Computed values

Within r²SCAN+U+rVV10, vanadium(III) iodide (space group No. 15) is found to have a cell volume per atom of 35.9 Å3/atom.
Within r2SCAN, EuSi6ON8 (space group Imm2) is found to have a cell volume per atom of 11.9 Å3/atom.
AgCu$_4$Sm (space group No. 216) was studied in r2SCAN, where its cell volume per atom equals 15.2 Å3/atom.
C$_{11}$H$_{14}$BrNO$_3$S (space group No. 2) was studied in r²SCAN+rVV10, where its cell volume per atom equals 9.9 Å3/atom.
Within r2SCAN, BaRh2Sb2 (space group P4/nmm) is found to have a cell volume per atom of 23.2 Å3/atom.
Ag$_3$In$_2$Zn (space group No. 15) was studied in r2SCAN, where its cell volume per atom equals 19.0 Å3/atom.
CoSc$_3$Sn$_3$ (space group No. 12) was studied in r2SCAN, where its cell volume per atom equals 21.4 Å3/atom.
half-Heusler GePdTi (biaxial ε$_∥$ = +1.5%, (110) plane) was studied in LDA, where its cell volume per atom equals 16.8 Å3/atom. In the lab, unstrained GePdTi (P-62m) shows a volume of 15.52 Å³/atom (293 K, diffraction).
Li$_2$NaPb$_3$ (space group No. 191) was studied in r2SCAN, where its cell volume per atom equals 27.6 Å3/atom.
Within LDA, KAsF6 (space group R-3) (+3% uniaxial strain along [0001]) is found to have a cell volume per atom of 12.6 Å3/atom. Measurements on unstrained KAsF6 (R-3) find a volume of 14.17 Å³/atom (291 K, diffraction).
Within r2SCAN, AsLa$_2$Pd$_6$ (space group No. 12) is found to have a cell volume per atom of 19.1 Å3/atom.
Within BEEF-vdW, stannite copper zinc tin sulphide is found to have a cell volume per atom of 20.9 Å3/atom. Experiment gives Cu2ZnSnS4 (I-4) a volume of 20.02 Å³/atom (293 K, diffraction).
α-MgH2 (space group P42/mnm) was studied in B3LYP, where its cell volume per atom equals 10.2 Å3/atom. In the lab, it shows a volume of 10.27 Å³/atom (diffraction).
Within PET-OMat-S (machine-learned potential), AgCd$_2$In$_2$NaS$_6$ (space group No. 7) (SL with (m, n) = (2, 2)) is found to have a cell volume per atom of 26.3 Å3/atom.
Within LDA, In$_2$SeTe (space group No. 187) is found to have a cell volume per atom of 30.7 Å3/atom.
P$_2$Pb$_2$Yb (space group No. 166) was studied in r²SCAN+rVV10, where its cell volume per atom equals 26.3 Å3/atom.